Simulation summary

Electrons in Ba3Sn2O7 (Cmmm) was studied in r2SCAN + spin-orbit coupling, where its maximum PF/τ at 300 K equals 2.4 ×10¹⁰ W/(m K² s), its maximum PF/τ at 600 K equals 6.5 ×10¹⁰ W/(m K² s) and its maximum PF/τ at 900 K equals 11 ×10¹⁰ W/(m K² s). Within r²SCAN, ordered Ga₀.₂₅Al₀.₇₅P (P-43m) is found to have a Fröhlich α for holes of 0.35 and an electron Fröhlich coupling constant of 0.34. Within r2SCAN+rVV10 with HSE06 band edges, an As vacancy defect in As4 Cd2 Ge1 Si1 (I-4) (growth conditions giving the lowest defect formation energy) is found to have a defect formation energy at the valence band maximum (q = +3) of 2.53 eV, a defect formation energy at the valence band maximum (q = +2) of 2.19 eV, a defect formation energy at the valence band maximum (q = +1) of 1.82 eV, a defect formation energy at the valence band maximum (q = 0) of 2.25 eV, a defect formation energy at the valence band maximum (q = -1) of 2.38 eV and a defect formation energy at the valence band maximum (q = -2) of 3.61 eV. Within r²SCAN, MnIrCuGa (F-43m) is found to have a per-atom electron population of the occupied Ga(4s) states of 1.2, a gallium 4s band centre (filled states only, Fermi level at zero) of -7.76 eV, a per-atom electron population of the occupied Ga(4p) states of 2.7 and a gallium 4p band centre (filled states only, Fermi level at zero) of -4.29 eV. MgAgZnAl2 (I4mm) was studied in r²SCAN, where its mean atoms-in-molecules (AIM) basin volume for Mg equals 7.5 Å3, its mean atoms-in-molecules (AIM) basin volume for Ag equals 30.2 Å3, its mean atoms-in-molecules (AIM) basin volume for Zn equals 25.0 Å3 and its mean atoms-in-molecules (AIM) basin volume for Al equals 14.0 Å3. C₁₀H₂₂O₂ (P2₁/c) was studied in r2SCAN+rVV10, where its rigidity modulus equals 7.6 GPa, its elastic modulus equals 19.5 GPa, its Poisson ratio (ν) equals 0.27, its ρ equals 1.20 g cm⁻³, its inverse volume compressibility equals 13.3 GPa and its A_U equals 3.7. Within PET-MAD-S 1.6 (machine-learned potential), Hg1 Sn1 Sr2 (P4/mmm) is found to have a cell volume per atom of 31.8 A^3/atom. Within r²SCAN, Br2 O5 Sb4 (P2₁/c) is found to have a cell volume per atom of 21.2 A^3/atom. In the lab, it shows a volume of 20.61 Å³/atom (293 K, diffraction). Within r²SCAN, Al1 C2 Cr4 Zn1 (P-6m2) is found to have a per-atom electron population of the occupied Cr(3d) states of 5.1, a chromium 3d band centre (filled states only, Fermi level at zero) of -2.57 eV, a per-atom electron population of the occupied Zn(3d) states of 10, a zinc 3d band centre (filled states only, Fermi level at zero) of -7.25 eV, a per-atom electron population of the occupied Al(3p) states of 2.2 and an aluminum 3p band centre (filled states only, Fermi level at zero) of -3.77 eV. Ba1 Ga2 Zn2 (P4/nmm) was studied in r²SCAN, where its real relative permittivity (n² − k²) at 633 nm equals -1.2 and its dielectric loss factor ε″ at 633 nm wavelength equals 15. Within r²SCAN, ZrNi4Rh (F-43m) is found to have a site-projected magnetic moment of Zr of -0.15 μ_B, a site-projected magnetic moment of Ni of 0.49 μ_B and a site-projected magnetic moment of Rh of 0.50 μ_B. Within mBEEF, Ag1 Cu1 Pd3 Sb1 (Pmmm) (superlattice period 1 + 1) is found to have a density of states within about 0.4 eV of the Fermi energy of 0.381 states/eV per atom. Within r²SCAN, Cu2 Pt9 Zn1 (P4/mmm) is found to have a mean atoms-in-molecules (AIM) basin volume for Pt of 16.1 Å3, a mean atoms-in-molecules (AIM) basin volume for Cu of 9.9 Å3 and a mean atoms-in-molecules (AIM) basin volume for Zn of 9.6 Å3. Within r²SCAN, Ni6GeSi (P4/mmm) is found to have a volume-normalised absorption cross-section of a small spherical particle in water over 400–700 nm of 16 μm²/μm³ and a volume-normalised absorption cross-section of a small spherical particle in water over 700–1350 nm of 2.2 μm²/μm³. Se3 Tl3 Yb1 (P2₁/m) was studied in r2SCAN+rVV10, where its per-atom electron population of the occupied Tl(6s) states equals 1.8, its thallium 6s band centre (filled states only, Fermi level at zero) equals -4.45 eV, its per-atom electron population of the occupied Tl(6p) states equals 1.1, its per-atom electron population of the occupied Yb(5d) states equals 1.9, its per-atom electron population of the occupied Yb(4f) states equals 13.3 and its ytterbium 4f band centre (filled states only, Fermi level at zero) equals -1.47 eV. Within r²SCAN, Ga1 La6 Ru2 (C2/m) is found to have a Ru-site V_zz of 15.3 ×10²¹ V/m², an EFG asymmetry parameter η at the Ru site of 0.20, a magnitude of the Ru quadrupole coupling constant of 170 MHz, a highest-frequency Ru NQR line of 50.7 MHz, a Ga-site V_zz of -2.97 ×10²¹ V/m² and an EFG asymmetry parameter η at the Ga site of 0.20. Within r2SCAN+rVV10 shifted to the HSE06 gap, C₁₅H₁₃NO₅ (P1) is found to have a principal refractive index at 589 nm (23° from a) of 1.68, a n(589 nm) at 54° from c of 1.82 and a n(589 nm) at 43° from c of 2.01. Electron carriers in As2 Li4 O7 (P-1) was studied in HSE06 + spin-orbit coupling, where its 300 K Seebeck coefficient when doped to 1e+18 carriers per cubic centimeter equals -427 μV/K, its 300 K Seebeck coefficient when doped to 1e+19 carriers per cubic centimeter equals -235 μV/K and its 300 K Seebeck coefficient when doped to 1e+20 carriers per cubic centimeter equals -81 μV/K. an Ag1 La1 O4 Ti1(0 0 1) slab (P4/nmm) (Ag termination above O) was studied in r²SCAN, where its energy of filled surface states above the top of the valence band equals 0.13 eV and its isotropic surface stress f (tensile positive) equals 1.6 N/m. Within r2SCAN+U, Sr2CoInO5 (Cmc21) is found to have a largest on-site spin moment (sphere-integrated) of 2.75 μ_B and an energy difference E_non-AM − E_AM between the most stable non-altermagnetic and altermagnetic orders of -87 meV per magnetic atom. Within r²SCAN, Ga2 Mg1 Rh3 (P-3m1) is found to have an unscreened Drude plasma energy of 4.74 eV, a minimum unscreened plasma energy over polarizations of 3.74 eV, a position of the lowest plasmon resonance of 18.88 eV, a percentage of solar radiation absorbed by an opaque slab of 45 %, a T_lum (film thickness 10 nm) of 27 % and a width of the hyperbolic frequency range of 0.00 eV. Within r²SCAN, Ti3Zn2Ga (Cmmm) is found to have a Zn-site V_zz of -5.06 ×10²¹ V/m², an EFG asymmetry parameter η at the Zn site of 0.00, a magnitude of the Zn quadrupole coupling constant of 14.9 MHz, a highest-frequency Zn NQR line of 4.48 MHz, a Ga-site V_zz of -6.76 ×10²¹ V/m² and an EFG asymmetry parameter η at the Ga site of 0.01. Within r2SCAN + spin-orbit coupling, holes in the valence band of Ag1 Bi1 F4 (P4/mmm) (remark: The holes are so heavy that they may hop rather than move in bands, which the calculation assumes) is found to have a 900 K Seebeck coefficient when doped to 1e+18 carriers per cubic centimeter of 900 μV/K, a 900 K Seebeck coefficient when doped to 1e+19 carriers per cubic centimeter of 702 μV/K, a 900 K Seebeck coefficient when doped to 1e+20 carriers per cubic centimeter of 504 μV/K and a 900 K Seebeck coefficient when doped to 1e+21 carriers per cubic centimeter of 305 μV/K. Mg1 Sn4 Te5 (I4/m) (temperature: 600, bands: hse06, carriers: holes, doping: 19) was studied in strained cells' stresses (r2SCAN+rVV10), where its longitudinal modulus used as AMSET input equals 84 GPa. Within r2SCAN+rVV10, As3 Ge3 K1 (Pnma) (300 K) is found to have a median group velocity of heat-carrying phonons along the direction of lowest thermal conductivity of 0.72 km/s and a median lifetime of heat-carrying phonons along the direction of lowest thermal conductivity of 15 ps. The (110) surface of CdSn4Te5 (I4) (13.9 Å film) was studied in r2SCAN+SOC, where its CBM depth below vacuum equals 4.21 eV. Within r2SCAN+rVV10, CsB₅O₆(OH)₄·2H₂O (C2/c) is found to have a rigid-layer exfoliation energy of 42.2 meV/Å², a stacking period per layer in the parent crystal of 6.00 angstrom and a closest atomic contact between neighboring layers of 1.71 angstrom. Ag1 Al1 Ga2 Sr1 (I-4m2) was studied in r²SCAN, where its Ga–Ga nearest-neighbor distance equals 2.54 angstrom, its shortest Ag–Ga distance equals 2.65 angstrom, its shortest Ga–Al distance equals 2.65 angstrom and its shortest Sr–Ga distance equals 3.33 angstrom. Within r2SCAN+rVV10, (H₃O)Al(H₅O₂)F₅·2H₂O (Pc) is found to have a cell volume per atom of 7.9 A^3/atom. Within r2SCAN + spin-orbit coupling, ordered Zr₀.₅Ti₀.₅Se₂ (P2/m) (remark: The undoped crystal's own electrons and holes change the coefficient by 10 μV/K or more up to 10¹⁹ per cm³ at 300 K, up to 10²⁰ at 600 K and up to 10²⁰ at 900 K, and the second set's often at heavier doping and lower temperature too. Those values hang on the overlap, and on giving electrons and holes the same relaxation time. r2SCAN can close a real gap. HSE06 gives these bands a gap of 0.23 eV) is found to have a relaxation-time-normalized conductivity at 300 K (undoped, third-highest principal value) of 1.5 ×10¹⁸ per Ω m s, a relaxation-time-normalized conductivity at 600 K (undoped, third-highest principal value) of 4.3 ×10¹⁸ per Ω m s and a relaxation-time-normalized conductivity at 900 K (undoped, third-highest principal value) of 8.4 ×10¹⁸ per Ω m s. C1 Pt1 Ti2 V1 (P4/mmm) was studied in r²SCAN, where its relative change in magnetic moment per unit volumetric strain, (dM/M)/(dV/V) equals 1.91 and its inverse volume compressibility equals 202 GPa. Al2Se3S2 (Cm) was studied in HSE, where its ρ equals 3.500 g cm⁻³, its average nearest-neighbor distance ⟨d_NN⟩ equals 2.331 angstrom, its a-axis length equals 10.38 angstrom, its lattice parameter b equals 6.224 angstrom, its length of lattice vector c equals 7.316 angstrom and its lattice parameter β (conventional cell) equals 134.6 deg.